DFT results

Cs4Ag2TaNbSe8 [F222] by r2SCAN meta-GGA => harmonic average of the effective mass of holes over crystal directions 1.471 m₀, shear modulus (VRH average) 6.82 GPa, Hill Young's modulus EH 17.73 GPa, highest Gamma-point phonon wavenumber of the calculated cell 316.1 1/cm, energy relative to the composition-weighted average of Cs2AgNbSe4 and Cs2AgTaSe4 in their Fddd forms 0.020 meV atom⁻¹, Poisson's ratio (Hill) 0.300
MoMn3AlAs4 [Pm] by r²SCAN+rVV10 (remark: the magnetic order is undecided) => net magnetic moment μ 1.14 μB/atom
Ni2Pd5Au2 [P-1] by r2SCAN meta-GGA => Ni-3d N(EF) per eV per Ni atom 0.96, Pd-4d N(EF) per eV per Pd atom 0.51, Au-5d N(EF) per eV per Au atom 0.17
andalusite (Al2SiO5) by r2SCAN meta-GGA => compression modulus 159 GPa; vs lab value: bulk modulus = 161.96 GPa (andalusite, single crystal, 298 K, adiabatic, Hill average from single-crystal elastic constants, Brillouin scattering)
ZnGeAsP [No. 9], missing zinc atom, at the chemical potential limit most favorable to the defect by r²SCAN with HSE06 band edges (remark: further charges may be stable) => defect formation energy at mid-gap 1.26 eV
F-43m InSb (100) with a Fm-3m TaN (100) overlayer by r²SCAN+rVV10 (remark: this method failed a lab check: work of separation) => work of separation per unit area 1.11 J/m^2
BiS2 [C2/m] by r²SCAN+rVV10 and r²SCAN => electron–LO-phonon coupling constant αe 1.29, electron polaron binding energy Ep 35 meV, averaged LO-phonon energy ELO 26 meV
Sr2LaPd9 [No. 194] by r2SCAN meta-GGA => unscreened intraband plasma energy 2.69 eV, lowest unscreened intraband plasma energy over electric-field directions 2.62 eV, lowest plasmon energy 8.70 eV, −ε′/ε″ (633 nm) 0.09, solar absorptance of an opaque sample 43 %, visible light transmittance of a 10 nm film 24 %
Ag2O [No. 166], +1.2% (0001) biaxial strain by SOGGA11 => DOS within ~0.2 eV of EF 0.688 states/eV per atom, strain-induced change in total energy 0.233 meV atom⁻¹, mean biaxial stress (tension positive) 0.760 GPa
HfFe4Pd [F-43m], neutral Hf-on-Pd antisite, 24-atom cell by HSE06 hybrid DFT => DOS within ~0.4 eV of EF 0.485 states/eV per atom, DOS spin polarization near EF -33.60 %, net spin magnetic moment per cell 39.18 μB, largest local spin magnetic moment μ_spin 2.915 μB
ordered BeTe0.5Se0.5 [No. 65] by PET-MAD-S 1.6 (machine-learned potential) => transverse elastic wave velocity in the polycrystal 2.720 km/s, Debye temperature from elastic constants 327.6 K
Co2AlInO8 [No. 2], ferromagnetic by OFR2 => DOS within ~0.4 eV of EF 0.415 states/eV per atom, DOS spin polarization near EF -82.13 %, largest local spin magnetic moment μ_spin 0.826 μB
InAl2As3 [Imm2] by r2SCAN meta-GGA => minimum optical phonon frequency ω_min at the Γ point (imaginary modes negative) 71.62 1/cm, Tr(κL)/3 at 300 K 26.03 W m⁻¹ K⁻¹, mean phonon thermal conductivity κph at 300 K, excluding phonon-isotope scattering 26.09 W m⁻¹ K⁻¹
Sr2MgBiSb [No. 36], at a temperature of 600 K by r²SCAN+rVV10 => κL along a 1.1 W m⁻¹ K⁻¹, phonon thermal conductivity along b 0.62 W m⁻¹ K⁻¹, LTC along the c-axis 0.73 W m⁻¹ K⁻¹
Ti4Ru5Ge [P4/mmm], (110) surface, 8.6 Å film by r2SCAN meta-GGA => theoretical energy band gap 0.00 eV
MnInGaBr4 [No. 11] by r²SCAN+U+rVV10 => E_above_hull 115 meV atom⁻¹, density ρ 4.19 g/cc
MgPd3O6 [No. 65] by r2SCAN meta-GGA => K/G 2.83, longitudinal wave velocity 6.56 km/s, shear-wave speed cs 3.22 km/s, Debye velocity 3.61 km/s, TD 484 K, minimum lattice thermal conductivity 1.5 W m⁻¹ K⁻¹
MnGa4O8 [C2/m] by r²SCAN+U => VB effective density of states at 300 K 5.1e+20 per cm³, spacing between the uppermost valence band and the next one of like spin 0.18 eV, separation of the valence-band edges of the two spin channels 0.01 eV
Au2HgSiS3Te [No. 8], +1.5% (001) biaxial strain by r2SCAN meta-GGA => cell length a 9.251 Å, b lattice parameter 7.839 Å, lattice parameter c 7.152 Å, density ρ 6.853 g/cc, mean nearest-neighbour (NN) spacing 2.309 Å, min. Te–1NN distance 2.557 Å
Sc4BSeS2 [I-4m2] by r2SCAN meta-GGA => unscreened intraband plasma energy 3.41 eV, lowest unscreened intraband plasma energy over electric-field directions 2.95 eV, lowest plasmon energy 12.09 eV, solar absorptance of an opaque sample 59 %, visible light transmittance of a 10 nm film 46 %, hyperbolic bandwidth 0.00 eV
CsScGeS4 [No. 11] by r²SCAN+rVV10 => Vzz(Cs) 6.04 ×10²¹ V/m², asymmetry parameter of the electric field gradient at Cs 0.77, Cs NQCC (absolute value) 0.501 MHz, frequency of the uppermost Cs NQR line 0.101 MHz, Vzz(Sc) -3.46 ×10²¹ V/m², asymmetry parameter of the electric field gradient at Sc 0.59
Sn5SSe5Te4 [P3m1], +1% biaxial strain in the (0001) plane by rev-vdW-DF2 => DOS within ~0.4 eV of EF 0.401 states/eV per atom, strain-induced change in total energy 1.218 meV atom⁻¹, mean biaxial stress (tension positive) 0.731 GPa
NaNbO3 [No. 26] by r2SCAN meta-GGA => cell volume per atom 11.9 Å³ per atom; vs lab value: volume = 12.28 Å³/atom (diffraction)
Ni3Fe2V(PO4)6 [No. 146] by r²SCAN+U => Vzz(V) 0.69 ×10²¹ V/m², asymmetry parameter of the electric field gradient at V 0.00, V NQCC (absolute value) 0.868 MHz, frequency of the uppermost V NQR line 0.186 MHz
Ga4PAs2Sb [No. 160] by DFT (PBEsol) => minimum optical phonon frequency ω_min at the Γ point (imaginary modes negative) 40.63 1/cm
DyPt2Si [No. 62] by r2SCAN meta-GGA => Drude plasma frequency in the a direction 2.3 eV, Drude plasma frequency along b 3.1 eV, c-axis plasma frequency 3.0 eV
RbCO2F [No. 11] by HSE06 hybrid DFT => theoretical minimum direct energy gap 7.08 eV
CaLa3GaSi3 [No. 25] by r2SCAN meta-GGA => cell volume per atom 26.0 Å³ per atom
Sc2Ni3Cu [No. 194] by r2SCAN meta-GGA => Sc 3d orbital occupancy per atom 1.9, occupied Sc 3d band centre relative to EF -2.30 eV, Ni 3d orbital occupancy per atom 8.9, occupied Ni 3d band centre relative to EF -2.03 eV, Cu 3d orbital occupancy per atom 9.7, occupied Cu 3d band centre relative to EF -3.49 eV
TaVO4 [P2/c] by r²SCAN+U => Ta 5d orbital occupancy per atom 2.3, occupied Ta 5d band centre relative to the VBM -5.39 eV, V 3d orbital occupancy per atom 3.0, occupied V 3d band centre relative to the VBM -2.14 eV, O 2p orbital occupancy per atom 4.9, occupied O 2p band centre relative to the VBM -4.14 eV
LiLaHf2N4 [No. 63] by r2SCAN meta-GGA => shortest Li–N bond length 1.89 Å, shortest Hf–N bond length 2.15 Å, shortest La–N bond length 2.47 Å
calcite-type VBO3 by r²SCAN+U => V 3d orbital occupancy per atom 3.1, occupied V 3d band centre relative to the VBM -2.14 eV, B 2p orbital occupancy per atom 1.0, occupied B 2p band centre relative to the VBM -6.42 eV, O 2p orbital occupancy per atom 5.0, occupied O 2p band centre relative to the VBM -4.71 eV